Computed values

Crystal  Space group  Case  Theory  Remark  Result  experimental value
trigonal AlBaSiH  P3m1  ε_[0001] = -2.4%, uniaxial  revPBE+D3(BJ)  -  energy relative to the unstrained cell 2.136 meV/atom; uniaxial stress, positive in tension -1.343 GPa  -
zinc-blende BeSe  F-43m  ε_[111] = -1.5%, uniaxial  PET-OMAD-S+D3(BJ) (machine-learned potential)  -  volume 16 Å³ per atom  -
monoclinic Al3Ga2ScN6  Cm  neutral vacancy on the Ga sublattice (site 1 of 2), 36-atom simulation cell, with respect to the elemental phases  PET-OMat-S (machine-learned potential)  -  defect formation energy 7.2 eV  -
monoclinic KSiBO4  C2  -  HSE06  -  theoretical least direct gap 6.90 eV; density 2.79 g/cm³; energy above competing phases 18 meV/atom  -
cubic AuRb  Pm-3m  -  PBE, averaged at 300 K  -  mean hole mass 0.23 mₑ  -
rhombohedral NaNCO  R3m  +1.2% (0001) biaxial strain  MACE-MPA-0 (machine-learned potential)  -  energy relative to the unstrained cell 0.524 meV/atom; mean in-plane stress, positive in tension 0.454 GPa  -
tetragonal YCaPS  P4/mmm  temperature: 300  Boltzmann equation in PET-MAD, on a structure that the potential relaxed and DFT didn't  -  mean lattice thermal conductivity at 300 K by the Boltzmann equation in a learned potential 12.20 W/(m K); lattice thermal conductivity in its best direction at 300 K by the Boltzmann equation in a learned potential 13.05 W/(m K); lattice thermal conductivity in its worst direction at 300 K by the Boltzmann equation in a learned potential 10.5 W/(m K); ratio of the best direction's lattice thermal conductivity to the worst's at 300 K by the Boltzmann equation in a learned potential 1.24; mean lattice thermal conductivity with one isotope of each element at 300 K by the Boltzmann equation in a learned potential 12.43 W/(m K); mean width of the phonons, as a share of their frequency, at 300 K by the Boltzmann equation in a learned potential 1.4 %  -
tetragonal CaC2  I4/mmm  +1.6% (100) biaxial strain  r2SCAN  without LO-TO splitting  top optical phonon 1895 cm⁻¹  unstrained CaC2 (I4/mmm): highest zone-centre phonon 1864 cm⁻¹ (powder, Raman at room temperature)
rhombohedral LaI  R-3m  -  r2SCAN  -  largest atomic moment 0.32 μB; magnetisation 0.12 T; size of the spin polarisation at Fermi level 55 %; lead of parallel spins over the best other order 0.0 meV per magnetic atom  -
tetragonal Cu6Os3W4Ti5  P4mm  -  PBE  -  density 12.33 g/cm³; energy above competing phases 31 meV/atom; cohesive energy 6.16 eV/atom; states at Fermi level 0.43 per eV per atom  -
orthorhombic InTlBr2  Pmma  -  r2SCAN  -  mean electron mass 0.27 electron masses  -
rhombohedral W2K3Cl9  R3m  -  r2SCAN  -  density 3.65 g/cm³; energy above competing phases 20 meV/atom; cohesive energy 3.71 eV/atom  -
cubic AlMoNbTi  F-43m  -  PBE  -  theoretical band gap 0.0 eV  -
triclinic Mn4O7  P-1  -  r2SCAN+U  -  energy of formation -1.9 eV per atom  -
BaZnAl2Si  I4mm  -  r2SCAN  -  theoretical band gap 0.0 eV  -
tetragonal Tc2CaSi2C  P4/mmm  -  PBE  -  volume 15 Å³ per atom  -
tetragonal PbCdSe2  P-4m2  -  PBEsol  -  lowest optical phonon at the zone centre (negative if imaginary) 30.70 cm⁻¹  -
trigonal TiHf2C3  P-3m1  keeping the Ta2TiC3 lattice  PBEsol  -  density of states within about 0.2 eV of the Fermi level 0.141 states/eV per atom; Drude plasma energy (mean over directions) 3.585 eV; Drude plasma energy (in the basal plane) 3.518 eV; Drude plasma energy (along c) 3.715 eV; resistivity times mean free path, ρλ (mean over directions) 26.27 10⁻¹⁶ Ω m²; resistivity times mean free path, ρλ (in the basal plane) 27.76 10⁻¹⁶ Ω m²  -
orthorhombic AgBa  Pnma  -  r2SCAN  -  density 5.63 g/cm³; energy above competing phases -21 meV/atom; cohesive energy 2.72 eV/atom; states at Fermi level 0.66 per eV per atom  density 5.68 g/cm³ (FeB type, X-ray diffraction)
monoclinic PaYRa2O6  C2/m  -  TASK  -  theoretical excess of the least direct gap over the band gap in TASK 0.02 eV  -
Mg3Co5B2  Pbam  no spin  r2SCAN  -  density 5.85 g/cm³; cohesive energy 4.13 eV/atom; states at Fermi level 0.544 per eV per atom  -
orthorhombic VI2  Pnma  -  r2SCAN+rVV10  -  volume 32 Å³ per atom  -
monoclinic NiP2  -  -  r2SCANh  -  theoretical band gap 1.1 eV  band gap 0.5 eV (monoclinic, polycrystal, thermal gap extrapolated to 0 K, resistivity vs temperature)
rhombohedral Sb(0001) surface  R-3m  18.4 Å thick layer  PBEsol  -  surface energy 0.3 J/m²  -
tetragonal AlCsCl4  I-4  -  HSE06  -  theoretical band gap 7.0 eV  -
trigonal V2Cs3Br9  P-3m1  -  r2SCAN+U+rVV10  the magnetic order is undecided  net moment 0.0 μB per atom  -
Rb3VF6  R-3m  -  r2SCAN+U  the magnetic order is undecided  largest atomic moment 1.54 μB; magnetisation 0.12 T; lead of parallel spins over the best other order 0.0 meV per magnetic atom  -
TaNi2  I4/mmm  -  EAM (force field)  doubtful: it relaxed to a cell whose proportions differ from the given one's by over 8%  lowest optical phonon at the zone centre (negative if imaginary) 172.3 cm⁻¹  -
BaThI6  R-3  -  the RPA on the volume (on PBEsol's orbitals)  -  volume by the RPA 47.84 Å³ per atom  -
cubic Li  Im-3m  under biaxial strain of -4.5% in the (001) plane, other dimensions fixed  WC  -  resistivity times mean free path, ρλ (in the basal plane) 8.803 10⁻¹⁶ Ω m²; resistivity times mean free path, ρλ (along c) 8.845 10⁻¹⁶ Ω m²; energy relative to the unstrained cell 6.907 meV/atom; mean in-plane stress, positive in tension -1.469 GPa  -
Li2TiGeO5  Pmn21  -  r2SCAN  -  theoretical band gap 4.1 eV  -
monoclinic NaSbSe2  C2/c  -  r2SCAN+rVV10, averaged at 300 K  -  mean hole mass 0.29 mₑ  -